Formula  Space group  Method  Remark  Result  measured
B2 HfOs  -  r2SCAN  -  atomic volume 17.1 Å³ per atom  volume = 16.99 Å³/atom (diffraction)
potassium tetrafluorobromate  #140  r2SCAN  -  ion-clamped dielectric constant (r²SCAN) 2.30  -
NbRe2  #164  PBEsol  -  resistivity–mean free path product in the basal plane 5.415 10⁻¹⁶ Ω m²; ρλ product along [001] 5.656 10⁻¹⁶ Ω m²; Poisson's ratio (Voigt–Reuss–Hill average) 0.315; speed of sound (longitudinal, polycrystalline) 5.425 km s⁻¹; aggregate shear-wave velocity VS 2.818 km s⁻¹; θD from elastic constants 377.0 K  -
Ta3NiSe  #26  r2SCAN+rVV10  -  ΔHf -0.29 eV atom⁻¹  -
TaNbS8  #9  r2SCAN  -  calculated direct gap Eg^dir 1.23 eV  -
InVNAs  R3m  LDA  doubtful: it includes the strain energy of another functional's geometry  ΔHf -0.30 eV atom⁻¹  -
α-cristobalite GeO2  P41212  PBEsol  doubtful  Poisson's ratio (Voigt–Reuss–Hill average) 0.071  GeO2 (amorphous): Poisson's ratio = 0.21
VPd2  Immm  LDA  -  DOS within ~0.2 eV of EF 0.792 states/eV per atom; Fermi-surface average of vF 4.174 10⁵ m/s  -
Rh2CuAl  #123  LDA  -  θD from elastic constants 440.6 K  -
Li2PdF6  #12  r2SCAN+rVV10  -  calculated VBM–CBM gap 2.68 eV  -
TiAl3  P4/mmm  r2SCAN  -  ρλ product along [001] 9.138 10⁻¹⁶ Ω m²  -
Pb2ZrSnO6  P4/mmm  SevenNet-0 (machine-learned potential)  without LO-TO splitting  highest Γ-point phonon frequency 718 cm-1  -
CsRb3I4  Pm-3m  LDA  -  ΔHf -1.93 eV atom⁻¹  -
Ti2Ni2Sn  P42/mnm  PBEsol+DMFT at 600 K with a fixed double counting  -  relative DMFT spectral weight of the magnetic ions at the poorer gap edge (taken as 0 for no gap or a gap set by a wide band) 0.0 %  -
CsNaMg2H6  #225  r2SCAN  -  ΔHf -0.25 eV atom⁻¹  -
Tl2AlTeI3  P21/c  r2SCAN+rVV10  -  ΔHf -0.63 eV atom⁻¹  -